We ran r2SCAN + spin-orbit coupling on CaNi2O4 (I41/amd) and found that its spin magnetisation is 0.29 T. When cubic SrTl(100) on orthorhombic tetraindium tritelluride (100) is calculated with r2SCAN+rVV10 (remark: this method failed a lab check: work of separation), the work of separation is 1.55 J/m². When Bi2O3 (P-421c) is measured, the bulk modulus is 38 GPa (powder, synchrotron X-ray diffraction in a diamond anvil cell). We ran r2SCAN meta-GGA on Bi2O3 (P-421c) and found that its highest mode slope is 4.4 cm-1/GPa, its highest mode Gruneisen parameter is 0.24, its least Gruneisen parameter of modes from 50 cm-1 is -1.0 and its bulk modulus is 35 GPa. We ran r2SCAN meta-GGA on migration of the Mo interstitial in ZnO (charge state +4, unpaired electrons: 2) (remark: In r2SCAN a form with the displaced host atom further from the guest, or the host further rearranged, lies up to 0.8 eV below the lowest compact form) and found that its migration barrier (within the (0 0 1) plane) is 1.06 eV and its upper bound on the migration barrier (in all three dimensions) is 1.12 eV. We ran HSE06 hybrid DFT on Ba5CaMg4 (P4/mmm) and found that its computed band gap is 0.00 eV. When ZnAgPd<sub>2</sub> (Fm-3m) (at 4 GPa) is calculated with PET-OMAD-S (machine-learned potential) (remark: without LO-TO splitting), the highest zone-center phonon is 215 cm-1. We ran r2SCAN+rVV10 on SnZrTe<sub>4</sub> (Cmc2<sub>1</sub>) and found that its electrons per atom (filled shells, Zr 4d) is 3.0, its band centre from the valence band top (filled shells, Zr 4d) is -2.61 eV, its electrons per atom (filled shells, Sn 5s) is 1.6, its band centre from the valence band top (filled shells, Sn 5s) is -7.17 eV, its electrons per atom (filled shells, Sn 5p) is 2.2 and its electrons per atom (filled shells, Te 5s) is 1.8. When C9H12ClN3O3Zn (P-1) is calculated with r2SCAN + spin-orbit coupling, the valence spin splitting is 0.00 meV, the valence spin splitting coefficient α is 0.00 eV Å, the conduction spin splitting is 0.00 meV and the conduction spin splitting coefficient α is 0.00 eV Å. When Al<sub>2</sub>Mo<sub>2</sub>V<sub>5</sub> (P-1) is calculated with r2SCAN meta-GGA, the plasma frequency is 2.48 eV, the rms Fermi velocity is 2.01 ×10⁵ m/s, the resistivity times mean free path is 17.4 ×10⁻¹⁶ Ω m², the lowest plasma frequency is 2.07 eV, the highest plasma frequency is 2.93 eV and the resistivity times mean free path along best axis is 13.0 ×10⁻¹⁶ Ω m². We ran r2SCAN meta-GGA on the (110) surface of VRh8 (I4/mmm) (11.3 Å film) and found that its surface energy is 2.48 J/m2. When IrTlCs<sub>2</sub>Cl<sub>6</sub> (Fm-3m) is calculated with GGA-PBEsol (remark: doubtful: two programs disagree under PBEsol), the hole mass (harmonic mean over directions) is 2.696 m_e. We ran r2SCAN meta-GGA on Sr<sub>6</sub>CaSnB<sub>6</sub>O<sub>18</sub> (R-3) and found that its elastic constant (C15) is 9.5 GPa. When Pt<sub>3</sub>RhRu<sub>4</sub> (P4mm) is calculated with GGA-PBEsol, the elastic constant C33 is 477.1 GPa, the elastic constant C44 is 174.3 GPa, the Poisson's ratio (Hill average) is 0.276, the longitudinal speed of sound in a polycrystal is 5.725 km/s, the transverse speed of sound in a polycrystal is 3.185 km/s and the elastic Debye temperature is 438.3 K. We ran r2SCAN meta-GGA on Ga<sub>2</sub>IrLa<sub>2</sub> (C2/m) and found that its electrons per atom (filled shells, Ga 4s) is 1.2, its band centre from the Fermi level (filled shells, Ga 4s) is -6.27 eV, its electrons per atom (filled shells, Ga 4p) is 2.0 and its band centre from the Fermi level (filled shells, Ga 4p) is -2.18 eV. When HfAl<sub>2</sub>N (Immm) is calculated with GGA-PBEsol, the lowest optical phonon at the zone centre (negative if imaginary) is 170.4 cm⁻¹. When the v<sub>In</sub><sup>0</sup> defect (site 2 of 3) in Al<sub>2</sub>Ga<sub>2</sub>In<sub>3</sub>Sb<sub>7</sub> (Cm) (42-atom cell) is calculated with HISS (remark: doubtful), the net spin moment of the cell is 0.001 μB and the largest spin moment on one atom is 0.257 μB. In the lab, AlSr3As3 (orthorhombic) shows a density of 4.29 g/cm³ (200 K, from X-ray cell). When AlSr<sub>3</sub>As<sub>3</sub> (Pnma) is calculated with r2SCAN+rVV10, the energy above hull is 14 meV/atom, the cohesive energy is 3.94 eV/atom and the density is 4.37 g/cm³. We ran HSE06 hybrid DFT on a (11-20)-oriented ordered Ba<sub>0.5</sub>Ca<sub>0.5</sub>As surface (P-6m2) (11.8 Å film) and found that its computed band gap is 0.25 eV. We ran r2SCAN+rVV10 on rhombohedral cesium oxide (0001) on cubic rubidium hexachloroplumbate (111) and found that its work of separation is 0.74 J/m², its shortest distance across is 3.38 Å and its interface dipole is -4.25 eV. When EuAuIn4 (Cmcm) is calculated with r2SCAN meta-GGA, the states at Fermi level with spin-orbit coupling is 0.38 per eV per atom. We ran r2SCAN+rVV10 on C<sub>2</sub>S<sub>2</sub>Cl<sub>4</sub> (P2<sub>1</sub>/c) and found that its energy above hull is 214 meV/atom, its cohesive energy is 3.37 eV/atom and its density is 2.23 g/cm³. We ran r2SCAN meta-GGA on Ga<sub>3</sub>CuTi<sub>3</sub> (C2/m) and found that its bulk modulus is 125 GPa. We ran GGA-PBEsol on Co<sub>5</sub>CrWTi (Amm2) and found that its lattice constant a is 4.098 Å, its lattice constant b is 5.063 Å, its lattice constant c is 8.754 Å, its density is 10.57 g/cm³, its mean distance to the nearest neighbour is 2.451 Å and its mean distance from Cr to its 12 nearest neighbours is 2.527 Å. When LiCaP (Pnma) is calculated with a fit to the RPA's screening (on r2SCAN's bands), the inverse range of the screening is 1.22 Å⁻¹. We ran HSE06 hybrid DFT on the cubic boron phosphide (110)/cubic gallium nitride (110) interface (remark: this method missed its lab check) and found that its conduction offset (film less substrate) is 1.03 eV. We ran HSE06 + spin-orbit coupling on the In<sub>0.0625</sub>Ga<sub>0.9375</sub>N/In<sub>0.1875</sub>Al<sub>0.4375</sub>Ga<sub>0.375</sub>N heterojunction on GaN(10−10) (remark: this method failed a lab check: barrier for holes) and found that its hole barrier from the first layer into the second is 0.187 eV. When brownmillerite-type Fe<sub>2</sub>Sr<sub>2</sub>O<sub>5</sub> (Ima2) is calculated with r2SCAN+U, the density is 4.98 g/cm³. When ScSbSe<sub>3</sub> (Cc) is calculated with HSEsol, the computed smallest direct gap is 1.267 eV. When Ta<sub>2</sub>NiCo<sub>6</sub>Si<sub>2</sub> (P3m1) is calculated with r2SCAN meta-GGA, the density is 10.51 g/cm³, the mean distance to the nearest neighbour is 2.344 Å, the lattice constant a is 3.929 Å, the lattice constant c is 9.814 Å and the mean distance from the Ta site to its first shell of neighbours is 2.567 Å. We ran HSE06 hybrid DFT on CsOH (Pnma) and found that its electronic permittivity is 2.68, its refractive index is 1.64, its birefringence is 0.008, its reflectance below the gap is 0.058 and its electronic polarisability is 4.77 Å³ per formula unit. When HoH<sub>2</sub>Br (R-3m) is calculated with r2SCAN+rVV10 shifted to the HSE06 gap (remark: 4f levels left out), the computed onset above band gap is 0.34 eV, the onset of direct absorption at 10 per μm is 2.73 eV, the direct absorption at 589 nm is 0.00 per μm and the efficiency of an ideal solar cell 0.5 μm thick by direct absorption is 7.0 %. When Mo<sub>2</sub>P<sub>3</sub> (P-6m2) (+0.75% biaxial strain in the (0001) plane) is calculated with r2SCAN meta-GGA, the strain normal to the (0001) plane is -0.412 %.